First-principles data

According to r²SCAN, Ca2FeN2 (space group C2/m) has a net magnetization of 0.00 T and an E(lowest non-FM order) − E(FM) of -344 meV per magnetic atom. At the r²SCAN level, MnBeSi (space group P2_1/m) shows a net magnetization of 0.00 T and a magnitude of the spin polarization at the Fermi level of 0.0 %. According to r²SCAN, Mn2Ir (space group P4/mmm) (remark: the magnetic order is undecided) has a net magnetization of 0.06 T, a magnitude of the spin polarization at the Fermi level of 10 % and an E(lowest non-FM order) − E(FM) of -283 meV per magnetic atom. According to r²SCAN, NiB2 (space group P6/mmm) has a net magnetization of 0.58 T and an E(lowest non-FM order) − E(FM) of 38.8 meV per magnetic atom. According to r²SCAN, EuFe2P2 (space group I4/mmm) has a net magnetization of 0.00 T, a magnitude of the spin polarization at the Fermi level of 0.0 % and an E(lowest non-FM order) − E(FM) of -57 meV per magnetic atom. When it is measured, the saturation moment per atom is 1.34 μB (ThCr2Si2-type, powder, 2 K, magnetization vs field). At the r2SCAN+U level, Li4Fe3MoO8 (space group R-3m) shows a net magnetization of 0.00 T and an E(lowest non-FM order) − E(FM) of -95 meV per magnetic atom. According to r²SCAN, VF3 (space group C2/c) has a net magnetization of 0.00 T and an E(lowest non-FM order) − E(FM) of -3.3 meV per magnetic atom. At the r²SCAN level, GdFeC2 (space group Amm2) (remark: the magnetic order is undecided) shows a net magnetization of 0.00 T, a magnitude of the spin polarization at the Fermi level of 0.0 % and an E(lowest non-FM order) − E(FM) of -41 meV per magnetic atom.